Calculated properties

| Formula | Symmetry | Theory | Remark | Result | experiment |
|---|---|---|---|---|---|
| Y3O3Te | R-3 | DFT (r2SCAN) | - | occupation n_4d per Y atom 1.4; band center ε_4d − E_VBM of occupied Y states -4.95 eV; occupation n_2p per O atom 4.9; band center ε_2p − E_VBM of occupied O states -5.61 eV; occupation n_5s per Te atom 1.6; band center ε_5s − E_VBM of occupied Te states -12.12 eV | - |
| huntite-type YAl3(BO3)4 | - | optB86b-vdW | - | effective isotropic shear modulus μ 78.8 GPa; E_iso 208 GPa; Poisson's ratio (polycrystalline average) 0.321; C11 384 GPa; C12 210 GPa; C13 94.7 GPa | C11 404.7 GPa (295 K, ultrasonic pulse-echo), C12 211.4 GPa (295 K, ultrasonic pulse-echo), C13 97.5 GPa (295 K, ultrasonic pulse-echo) |
| Sc4AgGaAl2 | R-3m | DFT (r2SCAN) | - | elastic stiffness constant C11 163 GPa; elastic stiffness constant C12 52.0 GPa; elastic stiffness constant C13 34.4 GPa; elastic stiffness constant C33 181 GPa; elastic stiffness constant C44 33.3 GPa; elastic stiffness constant C14 -29.9 GPa | - |
| NaBa3NbO6 | R-3c | DFT (r2SCAN) | - | main component Vzz of the EFG tensor at O -0.64 ×10²¹ V/m²; ηQ(O) 0.69; O quadrupolar coupling constant CQ (absolute value) 0.394 MHz; frequency of the uppermost O NQR line 0.110 MHz | - |
| Y3ZrRh4 | P4/mmm | DFT (r2SCAN) | - | high-energy cut-off of the phonon spectrum 28 meV | - |
| InPF6 | R-3 | DD-RSH-CAM with spin-orbit coupling | - | theoretical Eg 7.60 eV | - |
| Ba3SrSi8O8N8 | P1 | DFT (r2SCAN) | signs depend on the cell's orientation | Pockels tensor component r53 -0.73 pm/V; Pockels tensor component r31 -0.63 pm/V; Pockels tensor component r61 -0.44 pm/V; Pockels tensor component r21 -0.40 pm/V; Pockels tensor component r51 -0.24 pm/V; Pockels tensor component r62 -0.23 pm/V | - |
| ScAuAl2 | Cmcm | DFT (r2SCAN) | - | occupation n_3d per Sc atom 1.9; occupied Sc 3d band centre relative to EF -2.20 eV; occupation n_5d per Au atom 9.5; occupied Au 5d band centre relative to EF -6.37 eV; occupation n_3p per Al atom 2.5; occupied Al 3p band centre relative to EF -3.75 eV | - |